In the gas phase, thallium (Tl) has an electron affinity of 0.32 eV as a free atom.

The electron affinity of cerium (Ce) is 0.60 eV.